Calculated properties

compound	space group	case	functional	remark	result	experiment
Ta₄AlC₃ MAX phase	-	-	r2SCAN	-	absorption cross section per unit volume of a small sphere in water from 400 to 700 nm 10 μm²/μm³; absorption cross section per unit volume of a small sphere in water from 700 to 1350 nm 3.7 μm²/μm³	-
Ba₂LaSnS₅	Cmc2₁	-	HSE06	-	calculated electronic band gap 0.00 eV	-
Cu₁₂Sb₃AsS₁₆	Amm2	-	r2SCAN	-	calculated electronic band gap 0.00 eV	-
DyCu(TeO3)2Cl	P21/c	-	r2SCAN+U	-	mean Bader charge on dysprosium atoms 2.29 e; mean Bader charge on copper atoms 1.23 e; mean Bader charge on tellurium atoms 2.37 e; mean Bader charge on chlorine atoms -0.74 e; mean Bader charge on oxygen atoms -1.25 e	-
CuSc2Se4	Fd-3m	-	r2SCAN	-	copper electric field gradient (V_zz) 0.00 ×10²¹ V/m²; scandium electric field gradient (V_zz) 0.67 ×10²¹ V/m²; quadrupole asymmetry parameter for scandium 0.00; magnitude of C_Q(Sc) 3.56 MHz; highest ν_NQR(Sc) 0.763 MHz; selenium electric field gradient (V_zz) 7.97 ×10²¹ V/m²	-
CdO	Fm-3m	+2.4% equibiaxial strain in (001)	HISS	without LO-TO splitting	highest phonon wavenumber at q = 0 (without LO–TO splitting) 332 1/cm	unstrained CdO (rocksalt, Fm-3m): highest zone-centre phonon 262 cm⁻¹ (infrared measurements)
Li₂SrPbSb₂	P-3m1	-	r2SCAN+rVV10	-	hole effective mass m_h* in the (001) plane 0.27 m_0; hole effective mass along c 0.35 m_0	-
HfCr₆Te	P4/mmm	-	r2SCAN+rVV10	-	net magnetic moment μ 0.76 Bohr magnetons per atom	-